At the HSE06 + SOC level, monoclinic AuO3Sb [#12] shows an intrinsic S at room temperature (DOS scattering model) of -628 μV/K, an intrinsic S at T = 600 K (DOS scattering model) of -355 μV/K and an intrinsic S at T = 900 K (DOS scattering model) of -265 μV/K.
According to MEAM (force field), MnNi7 [Fm-3m] (-2.25% biaxial strain in the (001) plane, other dimensions held) has a frequency of the lowest Γ-point optical mode (negative values denote imaginary frequencies) of 160.8 1/cm.
At the r2SCAN level, tetragonal CdHf9Sn2 [#123] shows a D_calc of 12.64 g/cm³, a decomposition energy (negative if stable) of 37 meV per atom, a cohesive energy (E_coh) of 5.58 eV atom⁻¹ and a density of states at the Fermi energy of 0.74 per eV per atom.
At the r²SCAN+rVV10 level, monoclinic CrKP2S2Se5 [#5] shows a minimum P–S interatomic distance of 2.02 Å, a minimum P–Se interatomic distance of 2.17 Å, a minimum Cr–S interatomic distance of 2.44 Å and a minimum K–S interatomic distance of 3.38 Å.
At the r²SCAN+rVV10 level, monoclinic K3Sm2TbTe6 [#12] shows an average electron effective mass of 0.48 m0.
At the r2SCAN level, the cubic Au3CaGa(110) surface [#205] (outermost layer Ga (out of Ca2Ga2), subsurface Au) shows a work function Φ of 4.21 eV.
At the rev-vdW-DF2 level, orthorhombic Se [#20] shows a mean atomic volume of 28.2 A^3/atom. As measured, Se (P21/c) has a volume of 30.28 Å³/atom (diffraction).
At the r2SCAN level, tetragonal AlHfSc [#107] shows a resistivity–mean free path product along the worst axis of 23.2 ×10⁻¹⁶ Ω m².